We ran optB88-vdW on Hf2PtS4Se2 [No. 156] (remark: doubtful: it includes the strain energy of another functional's geometry) and found that its heat of formation is -1.3 eV per atom.
When SrPt3O4 [No. 223] is calculated with Meep, on r²SCAN, the polarization extinction ratio (PER) of the wire grid at 365 nm is 20.0 dB and the wire-grid polarizer transmittance at 365 nm is 66 %.
When La2ScCu [No. 99] is calculated with r2SCAN, the crystal density is 5.95 g/cm3.
We ran HSE06+D3 on MgNbTe2Cl [No. 156] and found that its calculated minimum vertical gap between the valence and conduction bands is 1.56 eV, its crystal density is 5.95 g/cm3 and its signed distance to the hull of all other phases (positive above) is 125 meV per atom.
We ran r²SCAN+rVV10 shifted to the HSE06 gap on YAg5Te4 [No. 71] and found that its calculated onset energy in excess of the band gap E_g is 0.05 eV, its absorption threshold for vertical transitions at α = 10 μm⁻¹ is 1.99 eV, its 589 nm absorption coefficient due to k-conserving transitions is 10 per μm and its limiting efficiency of a 0.5-micrometre-thick solar cell based on the direct absorption spectrum is 22.0 %.
We ran HISS on a substitutional nitrogen impurity at the oxygen site (NO) (site 1 of 4) in HfNb3O8 [No. 166] (12.5% N) and found that its density of states N(E) averaged over approximately E_F ± 0.4 eV is 0.630 states/eV per atom.
When Hf6GaSi [No. 187] is calculated with PET-OMAD-S (machine-learned potential), the C44 is 55.86 GPa, the Poisson's ratio (Voigt–Reuss–Hill average) is 0.367, the longitudinal sound speed in the polycrystalline material is 3.550 km/s, the shear sound speed (polycrystalline) is 1.626 km/s and the θ_D from elastic constants is 203.9 K.
When ilmenite NiTiO3 [No. 148] (at 600 K) is calculated with r²SCAN+U, the κ_lat (a axis) is 5.8 W/mK, the b-axis lattice thermal conductivity is 5.8 W/mK and the lattice thermal conductivity along the c axis is 5.9 W/mK.
We ran r²SCAN + SOC on Ba4MnP4 [No. 137] and found that its magnetic anisotropy constant K is 0.032 MJ/m³, its E_MAE is 0.055 meV per magnetic atom and its total spin magnetisation (μ₀M_spin) is 0.13 T.
We ran r²SCAN+rVV10 on Cs3Pr2TbTe6 [No. 12] (remark: 4f levels left out) and found that its E above hull is 3 meV per atom, its crystal density is 5.44 g/cm3 and its E_form (SOC) is -1.666 eV per atom.
We ran HSE06 on a substitutional arsenic impurity at the nitrogen site (AsN) (next to 2 Ga and 2 In) in InGa4N5 [No. 44] (1 in 15) and found that its calculated largest gap near E_F is 1.206 eV and its calculated energy gap between occupied and unoccupied states is 1.206 eV. Measurements on InGa4N5 (alloy, P63mc) find a band gap of 2.58 eV (film, 51 nm, band-edge photoluminescence peak).
When RuTi2 [No. 139] is calculated with HISS, the volume is 15 Å³ per atom.
When Hf5MnSb3 [No. 193] is calculated with r2SCAN, the crystal density is 11.94 g/cm3, the signed distance to the hull of all other phases (positive above) is 96 meV per atom, the atomization energy per atom is 5.16 eV per atom and the density of states at the Fermi level is 0.74 per eV per atom.
We ran r2SCAN on the vacancy-carbon pair (VN–CB) in h-BN [No. 194] (remark: C_B–v_N can rearrange into a lower defect) and found that its pairing energy (C_B^• + V_N^• → (C_B-V_N)^••, positive if bound) is -1.29 eV, its pairing energy (C_B^• + V_N^× → (C_B-V_N)^•, positive if bound) is 0.88 eV, its pairing energy (C_B^× + V_N^× → (C_B-V_N)^×, positive if bound) is 2.02 eV and its pairing energy (C_B′ + V_N′ → (C_B-V_N)′′, positive if bound) is 3.93 eV.
When a substitutional nitrogen impurity at the sulfur site (NS) in CuScS2 [No. 156] (site 1a at 0 0 0.62, in the growth that favours it most) is calculated with r²SCAN with HSE06 band edges, the formation energy (charge 0, Fermi level at VBM) is 2.26 eV and the formation energy (charge -1, Fermi level at VBM) is 2.29 eV.
When Hf8Rh2AgAu [No. 139] is calculated with r2SCAN, the lowest ω_opt(Γ) (< 0 if imaginary) is 56.09 1/cm.
We ran r²SCAN+rVV10 on Ba3Pd4Bi2As2 [No. 164] and found that its number of 5p electrons per barium atom in filled states is 6.0, its E_F-referenced center of mass of the occupied Ba 5p partial DOS is -13.47 eV, its number of 4d electrons per palladium atom in filled states is 9.4, its E_F-referenced center of mass of the occupied Pd 4d partial DOS is -2.93 eV, its number of 6s electrons per bismuth atom in filled states is 1.8 and its E_F-referenced center of mass of the occupied Bi 6s partial DOS is -11.30 eV.
We ran r2SCAN on Zr7Co2Au2 [Imm2] and found that its hyperbolic spectral bandwidth Δ(ħω) is 0.00 eV and its avg. Im ε_inter for λ from 800 to 2500 nm is 48.
When Hf3NbN [No. 221] is calculated with r2SCAN, the interband ε_2 at 0.5 eV is 16, the interband ε_2 at 0.75 eV is 30, the interband ε_2 at 1 eV is 34, the interband ε_2 at 1.25 eV is 34, the interband ε_2 at 1.5 eV is 29 and the interband ε_2 at 2 eV is 19.
We ran r²SCAN+rVV10 on the MoTeS/SnSe2 vdW heterojunction and found that its binding energy per unit area is 15.30 meV/Å², its interlayer spacing is 3.343 Å and its interface dipole energy is 0.057 eV.
When PtCuZn6 [No. 166] is calculated with r2SCAN, the density of electronic states at ε_F is 0.22 per eV per atom.
When Li2BaMg2Si2 [No. 166] is calculated with r²SCAN+rVV10, the crystal density is 2.72 g/cm3, the signed distance to the hull of all other phases (positive above) is -5 meV per atom, the atomization energy per atom is 3.05 eV per atom and the density of states at the Fermi level is 0.07 per eV per atom.
When Yb2IrIn8 [No. 123] is calculated with r2SCAN, the calculated energy gap including spin-orbit interaction is 0.00 eV.
When Rb2GeO3 [No. 14] is calculated with r2SCAN, the d_NN(Ge–O) is 1.72 Å and the d_NN(Rb–O) is 2.72 Å.
We ran rVV10 on C2H4N4 [Cc] and found that its cell length a is 4.555 Å, its unit-cell parameter b is 12.57 Å, its unit cell dimension c is 7.017 Å, its crystal density is 1.453 g/cm3, its average nearest-neighbor distance is 1.179 Å and its β angle of the conventional unit cell is 106.9 deg.
We ran r2SCAN on SrCaSb [No. 139] and found that its dE_g/dT at 300 K is -0.10 meV/K, its energy gap shift due to zero-point motion is -37 meV, its band gap renormalization at 300 K is -54 meV, its temperature-induced bandgap shift from 0 K to 300 K is -17 meV and its average electronic permittivity ε_el is 11.90.
We ran r²SCAN+U on LiCrPO4 [No. 11] and found that its separation of the two highest valence bands in the VBM spin channel is 0.00 eV.
When Se on N's site in beta-Si3N4 [P63/m] (site 2c at 1/3 2/3 0.25, in the growth that favours it most) is calculated with r²SCAN with HSE06 band edges (remark: further charges may be stable), the formation energy (charge +1, Fermi level at VBM) is 1.69 eV, the formation energy (charge 0, Fermi level at VBM) is 5.57 eV and the formation energy (charge -1, Fermi level at VBM) is 9.26 eV.
When RbMnAs2O7 [P-1] is calculated with r²SCAN+U, the EFG tensor eigenvalue V_zz for Mn is -3.71 ×10²¹ V/m², the Mn quadrupolar asymmetry parameter η_Q is 0.09, the absolute value of eQV_zz/h at the manganese nucleus is 29.6 MHz and the Mn NQR frequency ν_NQR (highest line) is 8.87 MHz.
When MgLa2Y [No. 119] is calculated with HISS, the lowest ω_opt(Γ) (< 0 if imaginary) is 30.27 1/cm.
We ran r²SCAN+rVV10 with HSE06 band edges on Pr on Hg's site in HgCdTe2 [P-4m2] (remark: 4f levels left out) and found that its (+1/0) defect level above the top of the valence band is 0.72 eV and its (+1/0) defect level below the bottom of the conduction band is 0.00 eV.
We ran PBEsol on wurtzite GaN [P63mc] (+1% biaxial strain in the (10-10) plane) and found that its static dielectric constant is 11. In the lab, unstrained GaN (P63mc) shows a static permittivity of 8.9 (300 K).